When BaVO2(PO4) (P2_1/c) is calculated with r2SCAN meta-GGA, the energy above hull is 0.0 meV/atom, the cohesive energy is 5.84 eV/atom and the density is 4.21 g/cm³.
We ran r2SCAN+rVV10 on K8SnSb4 (Fd-3m) and found that its mean on site force constant (K) is 25 N/m, its mean on site force constant (Sn) is 109 N/m and its mean on site force constant (Sb) is 57 N/m.
When Sr2BiVO6 (Cmc2_1) is calculated with r2SCAN meta-GGA (remark: signs depend on the cell's orientation), the electrons' part of the Pockels coefficient (r13) is 0.44 pm/V, the electrons' part of the Pockels coefficient (r23) is 0.35 pm/V, the electrons' part of the Pockels coefficient (r42) is 0.30 pm/V, the electrons' part of the Pockels coefficient (r51) is 0.38 pm/V and the electrons' part of the Pockels coefficient (r33) is -0.61 pm/V.
We ran r2SCAN + spin-orbit coupling on Mn2Pt8P (P4/mmm) and found that its magnetic anisotropy constant is -0.71 MJ/m³, its magnetic anisotropy energy is -0.37 meV per magnetic atom and its spin magnetisation is 0.67 T.
When melt-quenched amorphous 74In2O3–26Ga2O3 (mol%) is calculated with r2SCAN with HSE06's shift (remark: a learned potential made the glass), the refractive index at 633 nm is 2.075.
When Ni3Cu5 (P4mm) (uniaxial [110] strain of +1%) is calculated with r2SCAN meta-GGA, the volume is 11.1 Å³ per atom.
When Cd2MnTe3 (P6_3mc) is calculated with DFT (PBEsol) (remark: not the ground state), the bulk modulus is 42 GPa.
When Ba2Pd6InGe (C2/m) is calculated with r2SCAN meta-GGA, the permittivity at 633 nm (ε1) is 3.4 and the permittivity at 633 nm (ε2) is 18.
We ran r2SCAN+D3(BJ) on laitakarite (Bi4Se3) (R-3m) (-4.5% uniaxial strain along [1-100], other dimensions held) and found that its mean distance to the nearest neighbour is 2.902 Å, its shortest distance from Se to its first shell of neighbours is 2.836 Å and its longest distance from Se to its first shell of neighbours is 3.064 Å.
We ran r2SCAN+U+rVV10 on PbMnCl6 (R-3m) and found that its hole mass (in the ab plane) is 1.6 m_e and its hole mass (along c) is 3.3 m_e.
We ran r2SCAN+rVV10 with HSE06 band edges on V(O) in Bi6TeO12 (R-3) (18f position, fractional coordinates 0.04, 0.2, 0.39, synthesis conditions most favouring the defect) (remark: further charges may be stable) and found that its formation energy with Fermi level at valence band top (charge +2) is -2.35 eV, its formation energy with Fermi level at valence band top (charge +1) is -0.01 eV and its formation energy with Fermi level at valence band top (charge 0) is 1.77 eV.
When ZnBeSe2 (I-42d) (at T = 600 K) is calculated with r2SCAN meta-GGA, the lattice thermal conductivity is 7.9 W/(m K), the isotopically pure lattice thermal conductivity is 8.2 W/(m K), the lattice thermal conductivity in 100 nm grains is 4.4 W/(m K), the lattice thermal diffusivity is 3.9 mm²/s, the isochoric heat capacity is 2.02 MJ/(m³ K) and the heat capacity weighted anharmonic linewidth percent of frequency is 1.5.
We ran HSE06 hybrid DFT on the (100) surface of Fe2PtNi (I4/mmm) (3.6 Å film) (remark: doubtful: it includes the strain energy of another functional's geometry) and found that its surface energy is 2.04 J/m².
We ran HSE06 hybrid DFT on Ba2Au (I41/amd) and found that its density of states within about 0.4 eV of the Fermi level is 0.705 states/eV per atom.
Experimentally, GaO(OH) (Pnma) has a volume of 8.21 Å³/atom (303 K, diffraction). We ran r2SCAN+rVV10 on diaspore-type gallium oxyhydroxide and found that its volume is 8.1 Å³ per atom.
We ran r2SCAN + spin-orbit coupling on electron carriers in RbCO2N5 (Cc) (remark: The electrons are so heavy that they may hop rather than move in bands, which the calculation assumes) and found that its highest power factor over relaxation time (300 K) is 6.4 ×10¹⁰ W/(m K² s), its highest power factor over relaxation time (600 K) is 5.3 ×10¹⁰ W/(m K² s) and its highest power factor over relaxation time (900 K) is 4.2 ×10¹⁰ W/(m K² s).